Simulation summary

Task: estimate the GGA-PBEsol result for Nb5Pt (Cmmm).
Answer: density of states within about 0.2 eV of the Fermi energy 0.780 states/eV per atom, VRH shear modulus G 75.54 GPa, Hill Young's modulus EH 202.0 GPa, Poisson's ratio from the Hill-averaged bulk and shear moduli 0.337, longitudinal wave velocity of the polycrystalline aggregate 5.350 km s⁻¹ and vt (polycrystal) 2.651 km s⁻¹

Q: What does r²SCAN give for La6Pt13In4 intermetallic (Im-3m)?
A: The average Bader volume of La is 20.6 Å³, the average Bader volume of Pt is 22.7 Å³ and the average Bader volume of In is 18.0 Å³.

Task: estimate the r2SCAN+rVV10 result for CuPRbS4 (I4/mcm).
Answer: B/G 2.30, longitudinal wave velocity 3.32 km s⁻¹, shear-wave speed cs 1.74 km s⁻¹, average sound speed v_avg 1.95 km s⁻¹, Debye characteristic temperature 190 K and theoretical minimum κL 0.41 W m⁻¹ K⁻¹

Task: estimate the r²SCAN result for hafnium digermanide (Fddd).
Answer: mean atomic volume 17.6 A^3/atom
As measured, HfGe2 (Cmcm) has a volume of 18.03 Å³/atom (diffraction).

Q: What does PET-MAD-S 1.6 (machine-learned potential) give for HfTaZr intermetallic (Imma)?
A: The lowest optical phonon frequency at Γ (imaginary shown as negative) is -33.19 1/cm.

Task: estimate the HSE result for C3A (R-3m).
Answer: mean atomic volume 13.8 A^3/atom
In the lab, Ca3Al2O6 (Pm-3m) shows a volume of 13.43 Å³/atom (diffraction).

Task: estimate the r²SCAN result for the lanthanum magnesium palladium silicide La2MgPd4Si3 (P-4m2).
Answer: Vzz(La) -5.59 ×10²¹ V/m², La quadrupolar asymmetry parameter ηQ 0.61, magnitude of the La quadrupole coupling constant 27.8 MHz, highest-frequency La NQR line 5.73 MHz, Vzz(Mg) 1.35 ×10²¹ V/m² and Mg quadrupolar asymmetry parameter ηQ 0.00

Task: estimate the r2SCAN+rVV10 with HSE06 band edges result for K2O(110) on CuGaS2(110).
Answer: Ev(K2O) - Ev(CuGaS2) -0.381 eV and Ec(K2O) - Ec(CuGaS2) 0.650 eV

Task: estimate the HSEsol result for a (11-20)-oriented surface of Co6PdNi intermetallic (P3m1) (5.0 Å film) (remark: doubtful: the run may have ended in a false, metastable or unconverged electronic or spin state).
Answer: electron work function 4.51 eV

Q: What does GGA-PBEsol give for BrCa4ClH6 (C2/m) (+1.5% biaxial strain in the (010) plane)?
A: The lowest optical phonon frequency at Γ (imaginary shown as negative) is 93.08 1/cm, the ⟨ε∞⟩ is 4.990 and the mean long-wavelength refractive index is 2.234.

Q: What does r2SCAN+U give for the lithium bismuth manganese fluoride LiBiMnF6 (P-31c)?
A: The convex hull distance ΔE_hull is 33 meV/atom, the calculated density is 5.28 g/cc and the spin-orbit-corrected formation energy per atom is -2.760 eV/atom.

Task: estimate the r²SCAN result for Co2Ni2Pt7 intermetallic (P-1).
Answer: Co magnetic moment 2.22 Bohr magnetons and Ni magnetic moment 1.05 Bohr magnetons

Task: estimate the r²SCAN result for HNb6Sb2 (P-4m2).
Answer: calculated density 8.88 g/cc, energy of cohesion 5.46 eV/atom and total DOS at the Fermi energy 0.364 per eV per atom

Q: What does evGW0@PBEsol give for the rubidium lithium tungsten oxide RbLiWO4 (I-4)?
A: The theoretical E_gap is 7.17 eV.

Task: estimate the rev-vdW-DF2 result for Na2AuAs (Cmcm).
Answer: mean atomic volume 22.5 A^3/atom

Q: What does r2SCAN+U give for BBiCo2O10P2 (P2_1/m)?
A: The mean Co spin magnetic moment including the spin polarization it induces is 3 Bohr magnetons.